First-principles data

Q: What does r2SCAN+U give for Rb₂MnF₅ in P4/mmm, no. 123?
A: The magnetic moment is 0.00 μB/atom.

Q: What does WC give for the (001) surface of SbVO₄ in P2₁/c, no. 14 (10.3 Å thick film) (remark: not the ground state)?
A: The magnetic moment is 0.16 μB/atom.

Q: What does DFT (r2SCAN) give for K₂BaAcF₈ in I4̄m2, no. 119?
A: The magnetic moment is 0.08 μB/atom.

Task: estimate the DFT (r2SCAN) result for Ta3GaC in Pm-3m.
Answer: magnetic moment 0.27 μB/atom

Q: What does r2SCAN+U give for Ba₂PuO₅(OH) in P1, no. 1?
A: The magnetic moment is 0.00 μB/atom.

Q: What does AM05 give for L21 Ni₂NbAl?
A: The magnetic moment is 0.00 μB/atom.

Task: estimate the DFT (r2SCAN) result for MnFe₃Ga₂ in C2/c, no. 15.
Answer: magnetic moment 1.66 μB/atom

Task: estimate the DFT (r2SCAN) result for Fe₂CrSe₄ in P1̄, no. 2.
Answer: magnetic moment 0.00 μB/atom

Task: estimate the BEEF-vdW result for BaCo₂O₃ in P2/m, no. 10.
Answer: magnetic moment 0.52 μB/atom

Q: What does DFT (r2SCAN) give for Sr3RuSb3 in C2/m?
A: The magnetic moment is 0.00 μB/atom.

Q: What does DFT (r2SCAN) give for Cd₃Cr₉S₁₆ in P4̄m2, no. 115?
A: The magnetic moment is 1.00 μB/atom.

Q: What does r2SCAN+U+rVV10 give for CuPO₃F·2H₂O in P2₁/c, no. 14?
A: The magnetic moment is 0.00 μB/atom.

Q: What does DFT (r2SCAN) give for Ta₂CrAl₃ in R3̄m, no. 166?
A: The magnetic moment is 0.00 μB/atom.

Task: estimate the DFT (r2SCAN) result for EuFe₂Si₂ in I4/mmm, no. 139.
Answer: magnetic moment 0.00 μB/atom

Task: estimate the r2SCAN+D3(BJ) result for Hf3VS2Se6 in P3m1.
Answer: magnetic moment 0.09 μB/atom

Task: estimate the DFT (r2SCAN) result for ScPd₇ in I4/mmm, no. 139.
Answer: magnetic moment 0.00 μB/atom

Q: What does GAM give for AgKMnTe₂ in I4̄m2, no. 119?
A: The magnetic moment is 0.00 μB/atom.

Q: What does r2SCAN+U give for K4PaNp3O12 in R-3?
A: The magnetic moment is 0.30 μB/atom.

Q: What does DFT (LDA) give for Cu₂MnGa in Fm3̄m, no. 225 (two-up, two-down spin sequence)?
A: The magnetic moment is 0.00 μB/atom.

Experiment gives Fe3Ge (P63/mmc) a saturation moment per atom of 1.65 μB (hexagonal D0_19 (ε), 0 K).
Q: What does PBEsol+SOC give for D019 Fe₃Ge in P6₃/mmc, no. 194?
A: The magnetic moment is 1.62 μB/atom.

Q: What does r2SCAN+rVV10 give for K3Sc2VSe6 in C2/m?
A: The magnetic moment is 0.00 μB/atom.

Measurements on unstrained Mn2CoSn (F-43m) find a saturation moment per atom of 0.745 μB (polycrystal, 5 K, SQUID).
Q: What does DFT (r2SCAN) give for Mn₂CoSn in F4̄3m, no. 216 (+1.2% axial strain in the [111] direction)?
A: The magnetic moment is 2.25 μB/atom.

Q: What does DFT (r2SCAN) give for Mn₅Al in C2/m, no. 12?
A: The magnetic moment is 0.00 μB/atom.

Q: What does r2SCAN+U give for AgCu₃O₂ in Ibam, no. 72?
A: The magnetic moment is 0.00 μB/atom.